Computed values

Mg0.625Cd0.375GeAs2 in I-42d, no. 122, chemically disordered alloy / hybrid DFT (HSE06) / theoretical band gap bowing parameter: 0.05 eV
Ga(IO3)3 in P6_3, no. 173, O(i), chemical potentials set by the host's decomposition products / r2SCAN with HSE06 band edges / formation energy with the Fermi level at midgap: 1.68 eV
Ti3ReNi2 in P4/mmm, no. 123 / HISS (remark: without LO-TO splitting) / top zone-centre optical mode: 368 cm-1
SrMgSF2 in P4mm, no. 99 / PET-MAD-S 1.6 (machine-learned potential) / formation energy per atom: -3.2 eV atom⁻¹
Lu2S3 in R-3c / DFT (r2SCAN) (remark: without LO-TO splitting) / top zone-centre optical mode: 341 cm-1; vs measured: Lu2S3 (R-3c): highest zone-centre phonon = 312 cm⁻¹ (doped, highest Raman peak)
PbFCl-type LaSeF in P4/nmm, no. 129 / DFT (r2SCAN) / Pugh ratio (K/G): 2.13 / compressional wave velocity: 4.75 km s⁻¹ / shear wave velocity: 2.55 km s⁻¹ / mean acoustic wave velocity: 2.85 km s⁻¹ / T_D: 309 K / theoretical minimum κ_L: 0.73 W/m·K
Mg3HfTi2N6 in C2/m, no. 12, mobile electrons / r2SCAN + SOC (remark: The undoped crystal's own electrons and holes change the coefficient by 10 μV/K or more up to 10¹⁸ per cm³ at 900 K, and the second set's often at heavier doping and lower temperature too. Those values hang on the gap, and on giving electrons and holes the same relaxation time. r2SCAN usually makes a gap too narrow. HSE06 gives these bands a gap of 1.49 eV) / Seebeck coefficient (1e+18 cm⁻³ doping, 900 K): -393 μV K⁻¹ / Seebeck coefficient (1e+19 cm⁻³ doping, 900 K): -464 μV K⁻¹ / Seebeck coefficient (1e+20 cm⁻³ doping, 900 K): -276 μV K⁻¹ / Seebeck coefficient (1e+21 cm⁻³ doping, 900 K): -108 μV K⁻¹
Li2IrSi3 in P6_3/mmc, no. 194 / DFT (r2SCAN) / elastic constant C11: 206 GPa / elastic constant C12: 70.5 GPa / elastic constant C13: 63.8 GPa / elastic constant C33: 318 GPa / elastic constant C44: 74.8 GPa